r2SCAN + SOC run on HgNa2I4 (space group Fd-3m, #227) finished: valence spin splitting = 0.00 meV, valence spin splitting coefficient α = 0.00 eV Å, conduction spin splitting = 0.00 meV, conduction spin splitting coefficient α = 0.00 eV Å
r2SCAN + SOC run on Al2Sr3As4 (space group C2/c, #15), n-type carriers finished: highest power factor over relaxation time (300 K) = 14 ×10¹⁰ W/(m K² s), highest power factor over relaxation time (600 K) = 31 ×10¹⁰ W/(m K² s), highest power factor over relaxation time (900 K) = 42 ×10¹⁰ W/(m K² s)
r2SCAN+rVV10 run on PbNa2GeBr6 (space group R3, #146) finished: energy above hull = 35 meV/atom, cohesive energy = 3.00 eV/atom, density = 4.36 g/cm³, formation energy with spin-orbit coupling = -1.141 eV/atom
r2SCAN run on Ga2IrSc5 (space group I4/mcm, #140) finished: nearest neighbours (Ga–Ga) = 2.43 Å, nearest neighbours (Sc–Ga) = 2.74 Å, nearest neighbours (Sc–Ir) = 2.89 Å
HSE12 run on Mo2V2S3Se5 (space group P3m1) finished: largest spin moment on one atom = 1.338 μB
r2SCAN run on SnAuCa2 (space group P4/mmm, #123) finished: nearest neighbours (Ca–Au) = 3.12 Å, nearest neighbours (Ca–Sn) = 3.35 Å
PET-OMAD-S (machine-learned potential) run on chalcopyrite AlCuS2, (110) plane strained biaxially by -3% finished: lowest optical phonon at the zone centre (negative if imaginary) = 65.90 cm⁻¹
r2SCAN run on Mo3VGaS8 (space group R3m, #160) finished: energy above hull = 24 meV/atom, cohesive energy = 4.67 eV/atom, density = 4.74 g/cm³
HSE06 run on amorphous Ta2O5, Co on Ta's site, mean over sites (remark: this method failed its lab check; a learned potential made the glass) finished: transition level above valence band (0/-1) = 1.54 eV, transition level below conduction band (0/-1) = 3.34 eV, transition level above valence band (-1/-2) = 1.51 eV, transition level below conduction band (-1/-2) = 3.37 eV, transition level above valence band (-2/-3) = 2.59 eV, transition level below conduction band (-2/-3) = 2.30 eV
r2SCAN+U run on OsFeSr2O6 (space group Fm-3m, #225) finished: energy above hull = 8 meV/atom, density = 7.02 g/cm³, formation energy with spin-orbit coupling = -2.298 eV/atom
SevenNet-0 (machine-learned potential) run on CaAgAsS4 (space group I-4) (remark: without LO-TO splitting) finished: highest zone-center phonon frequency = 380 cm⁻¹
HSE06 run on TaTiCrO6 (space group P42nm, #102) finished: calculated least direct gap = 3.62 eV
RPBE run on AuRbI3 (space group C2/m, #12) (remark: it relaxed far from the starting structure) finished: volume = 56.1 Å³ per atom [experimental value: volume 40.85 Å³/atom (295 K, diffraction)]
r2SCAN run on CrPd2Au6 (space group C2/m) finished: mean Bader charge (Cr) = 1.04 e, mean Bader charge (Pd) = -0.06 e, mean Bader charge (Au) = -0.15 e
r2SCAN run on Ti2RhGa (space group P4/mmm) finished: site moments (Ti) = 0.55 μB, site moments (Rh) = 0.03 μB
r2SCAN run on ZrAg3NaSe4 (space group P-43m, #215), (111) plane strained biaxially by +1% finished: static dielectric constant = 7.0
r2SCAN run on ZnSBr2 (space group R3m, #160) finished: formation energy = -0.74 eV per atom
HSE06 run on ZnMg4S5 (space group I4/m, #87) finished: calculated smallest direct gap = 3.221 eV
r2SCAN+rVV10 run on Cr2TiTe4 (space group C2/m) finished: electrons per atom (filled shells, Te 5p) = 4.5, band centre from the Fermi level (filled shells, Te 5p) = -3.35 eV
r2SCAN with HSE06 band edges run on W2InAgO8 (space group P2/c, #13), indium monovacancy finished: transition level above valence band (-2/-3) = 1.35 eV, transition level below conduction band (-2/-3) = 2.17 eV
r2SCAN+U shifted to the HSE06 gap run on CrBa2F6 (space group P21/c, #14) finished: onset of direct absorption at 1 per μm = 5.70 eV, calculated onset above band gap = 1.26 eV, onset of direct absorption at 10 per μm = 8.77 eV, direct absorption at 589 nm = 0.00 per μm, efficiency of an ideal solar cell 0.5 μm thick by direct absorption = 0.0 %
r2SCAN run on ScBO3 (space group Pnma, #62) finished: volume = 10.3 Å³ per atom [experimental value: ScBO3 (R-3c): volume 9.93 Å³/atom (diffraction)]
r2SCAN+D3(BJ) run on C2H4N4 (space group Cc) finished: calculated smallest direct gap = 5.601 eV
r2SCAN+U+rVV10 run on InMn2NaCl6 (space group C2/c, #15) finished: formation energy = -1.52 eV per atom